Computed values

Cs3K2P3Th (C2/m) was studied in r2SCAN+rVV10, where its volume equals 38.4 Å³ per atom.
ordered Cs0.5Rb0.5GaS2 (C2) was studied in PBE, where its magnetic moment per atom equals 0.00 μB/atom.
Within r2SCAN, BeGa2Te4 (I-4) is found to have an ε∞ (AMSET input) of 9.0, a conduction-band deformation potential of 0.6 eV, a zT_max (n-type, 300 K, assumed κ_lat) of 0.37, an AMSET-calculated n-type mobility at 300 K along the axis with the second-highest mobility of 186 cm2/V·s, a ratio of POP to total scattering rate for electrons in the pristine crystal at T = 300 K of 99 % and an electron conductivity σn at 300 K (10¹⁹ electrons/cm³, AMSET) of 215 S/cm.
Within r2SCAN+rVV10, ordered Ta0.5Nb0.5S3 (P-1) is found to have a DOS effective mass of electrons mde of 1.15 m0, a smallest principal value of the conduction-band effective mass tensor of 0.28 m0, a largest principal value of the conduction-band effective mass tensor of 3.06 m0, an energy separation to the next conduction band at the CBM of 0.25 eV, a hole density-of-states effective mass of 5.35 m0 and a hole effective mass in the lightest direction of 1.18 m0.
Within r2SCAN, TlYb3 (Pm-3m) is found to have a theoretical density of 10.35 g/cm3, an energy of cohesion of 2.32 eV per atom and a total density of states (TDOS) at EF of 2.02 per eV per atom.
rutile GeO2 (P4_2/mnm) was studied in PBE, where its me* equals 0.20 m0.
Experiment gives unstrained AlBaGeH (P3m1) a volume of 21.32 Å³/atom (300 K, diffraction). AlBaGeH (P3m1) (-1.6% [0001] uniaxial strain) was studied in PBE, where its volume equals 21.4 Å³ per atom.
LiNO3 (R-3c) was studied in r2SCAN, where its ε∞ equals 2.59.
CCr2GdSi2 (P4/mmm) was studied in r2SCAN, where its theoretical density equals 6.49 g/cm3, its energy of cohesion equals 5.10 eV per atom and its total density of states (TDOS) at EF equals 0.43 per eV per atom.
Experiment gives ClKO3 (P21/m) a band gap of 8.0 eV (reflection and photoemission yield spectra) and a density of 2.338 g/cm³ (monoclinic). Within HSE06+D3, monoclinic ClKO3 (P2_1/m) is found to have a calculated Eg (direct) of 7.30 eV, a theoretical density of 2.43 g/cm3 and an energy above the convex hull of competing phases of 126 meV atom⁻¹.
Within PBEsol, AlRuTiW (F-43m) is found to have an electronic density of states near the Fermi level (within about 0.2 eV) of 1.090 states/eV per atom, a Fermi velocity averaged over the Fermi surface of 3.430 10⁵ m/s, an arithmetic mean of the Voigt and Reuss shear moduli of 64.19 GPa, an E_VRH of 174.8 GPa, a second-order elastic constant C11 of 260.1 GPa and a second-order elastic constant C12 of 186.1 GPa.
LiZr2Te3 (R3m) was studied in HSE06, where its calculated band gap Eg equals 0.00 eV.